Computed values

| Crystal | Symmetry | System | Functional | γ [mJ/(mol K²)] | experiment |
|---|---|---|---|---|---|
| MoCl4 | C2/m | - | PBEsol+DMFT | 13.940 | - |
| NiB | P6_3/mmc | - | PBEsol+DMFT | 2.428 | - |
| Au3Ni | P4/mmm | - | PBEsol+DMFT | 7.156 | - |
| Pd3S2 | R32 | - | PBEsol+DMFT | 4.855 | - |
| Ti8Mo2NiPt | I4/mmm | +0.75% biaxial strain in the (100) plane | PBEsol+DMFT | 41.29 | - |
| PtRh2Sc | P4/mmm | - | PBEsol+DMFT | 8.272 | - |
| Pt3PdCo4 | Cm | [100], [010] shear strain component = +0.75% | PBEsol+DMFT | 148.16 | - |
| MgRhSb | F-43m | - | PBEsol+DMFT | 4.233 | - |
| Cu4Ni5Co | P4/mmm | - | PBEsol+DMFT | 89.61 | - |
| gamma′-AlNi3 | Pm-3m | +1.6% biaxial (001) strain at constant perpendicular cell length | PBEsol+DMFT | 22.956 | unstrained AlNi3 (Cu3Au type, Pm-3m): Sommerfeld coefficient = 26 mJ/(mol K²) |
| NbAs2 | C2/m | - | PBEsol+DMFT | 0.549 | Sommerfeld coefficient = 0.45 mJ/(mol K²) (from the specific heat, on a single crystal) |
| TiWZrHfTe8 | C2 | - | PBEsol+DMFT | 19.14 | - |
| Fe2CaC2 | I4/mmm | - | PBEsol+DMFT | 6.480 | - |
| CoFeSb4 | P2/m | - | PBEsol+DMFT | 17.496 | - |
| Zn4HfTi | F-43m | - | PBEsol+DMFT | 34.896 | - |
| Ni6CrHf | Pmm2 | - | PBEsol+DMFT | 50.792 | - |
| Cu2SiSe4 | I-42m | +2.4% biaxial (110) strain at constant perpendicular cell length | PBEsol+DMFT | 15.400 | - |
| RhFe4Cr | F-43m | +2.25% biaxial (001) strain at constant perpendicular cell length | PBEsol+DMFT | 174.90 | - |
| CoTaNbSe6 | Cm | - | PBEsol+DMFT | 36.207 | - |
| α-VSr2O4 | I4/mmm | - | PBEsol+DMFT | 34.307 | - |
| Pt2MoSiGe2 | Pmc2_1 | - | PBEsol+DMFT | 3.540 | - |
| Ni2CoGe | P4/mmm | in the CoNi2Sn lattice | PBEsol+DMFT | 61.64 | - |
| IrRu | Pm-3m | - | PBEsol+DMFT | 15.168 | - |
| Al5Mo | P6_322 | - | PBEsol+DMFT | 2.490 | - |
| CuAsSe4 | I-4 | - | PBEsol+DMFT | 11.406 | - |
| MoVSi4 | C2/m | - | PBEsol+DMFT | 5.706 | - |
| AlNiScN | P4/nmm | - | PBEsol+DMFT | 3.688 | - |
| Rh3Al4 | C2/m | - | PBEsol+DMFT | 8.610 | - |
| AlCo3 | Fm-3m | - | PBEsol+DMFT | 102.36 | - |
| TaTiN | P4/nmm | - | PBEsol+DMFT | 2.751 | - |
| Pt9Ti2Hf | P-3m1 | - | PBEsol+DMFT | 7.86 | - |
| TiS | P6_3/mmc | - | PBEsol+DMFT | 4.818 | - |